Computed values

| compound | symmetry | system | method | remark | result | measured |
|---|---|---|---|---|---|---|
| YCrFe11 | Imm2 | - | r2SCAN + spin-orbit coupling | - | orbital magnetic moment of chromium with spins along the a axis -0.023 μ_B | - |
| yttrium aluminum nitride (Y2AlN3) | No. 71 | +0.8% (010) biaxial strain | PBEsol | - | strain energy 1.877 meV/atom; mean biaxial stress (tension positive) 2.945 GPa | - |
| rubidium iron indium fluoride (RbFeInF6) | No. 5 | - | r2SCAN+U | - | m_h* along a 50 m_e | - |
| barium hafnium nitride (BaHfN2) | No. 129 | nitrogen-site sulfur, 2c position, (x, y, z) = (0.25, 0.25, 0.68) | r2SCAN with HSE06 band edges | further charges may be stable | (1+/0) thermodynamic transition level above the valence band edge 2.28 eV; (1+/0) thermodynamic transition level below the conduction band edge 0.01 eV | - |
| PdAuGa4 intermetallic | No. 141 | - | r²SCAN | - | bare Drude plasma energy 7.75 eV; minimum unscreened plasma energy over polarizations 7.65 eV; lowest-energy plasmon 14.49 eV; −ε_1/ε_2 at 633 nm 0.80; solar absorptivity of the opaque material 25 %; T_vis of a 10 nm film 29 % | - |
| In0.1875Al0.3125Ga0.5P/Zn0.125Mg0.875S0.875Te0.125 heterostructure on a (110) MgS substrate | - | - | HSE06 + spin-orbit coupling | this method failed a lab check: barrier for electrons | CBM of Zn0.125Mg0.875S0.875Te0.125 relative to In0.1875Al0.3125Ga0.5P 0.201 eV | - |
| beta-Ge3N4 | No. 176 | - | HSE06 | - | B (HSE06) 203 GPa; elastic shear modulus μ at the HSE06 level 90 GPa; HSE06 Young's modulus 235 GPa | bulk modulus 218 GPa (β); Ge3N4 (Fd-3m): shear modulus 188 GPa (laser ultrasonics) |
| MgZn3Se3Te | No. 38 | -3% (001) biaxial strain | r²SCAN | - | calculated lowest direct bandgap 1.655 eV | - |
| Mg4NiGa intermetallic | No. 15 | - | r²SCAN | - | absorptive part of the interband relative permittivity at 3 eV 10; absorptive part of the interband relative permittivity at 5 eV 2.4 | - |
| strontium iridium germanide (SrIrGe2) | No. 166 | +2.25% (0001) biaxial strain | r²SCAN | - | lowest zone-centre optic mode frequency (negative when imaginary) 67.87 cm⁻¹ | - |
| ordered Mg0.75Hg0.25Te | No. 215 | tellurium-site arsenic | the study of a defect (r2SCAN+rVV10, against HSE06's band edges, with one trapped carrier's self-interaction removed) | - | ΔE_f of the defect at midgap under optimal growth conditions for its formation 1.07 eV | - |
| Zr2TiSSe5 | No. 8 | P = 1 GPa | r2SCAN+D3(BJ) | - | lowest zone-centre optic mode frequency (negative when imaginary) 61.10 cm⁻¹ | - |
| tetragonal Na2CoP2O7 | - | - | r2SCAN+U | - | E(VB) − E(VB−1) in the spin channel of the valence-band maximum 0.00 eV | - |
| sodium cobalt selenide (Na6CoSe4) | No. 186 | - | r2SCAN and HSE06 | - | maximum polar LO phonon wavenumber 249 cm⁻¹ | - |
| C12H9NO3S2 | P-1 | - | r2SCAN+rVV10 | - | avg. Bader charge (C) 0.28 e; avg. Bader charge (H) 0.08 e; avg. Bader charge (O) -1.15 e; avg. Bader charge (N) -1.29 e; avg. Bader charge (S) 0.30 e | - |
| chromium rhodium nitride (Cr2RhN) | No. 187 | neutral vacancy on the rhodium sublattice, 36-atom supercell, referenced to the pure elements | MACE-MPA-0 (machine-learned potential) | - | energy of formation 2.00 eV | - |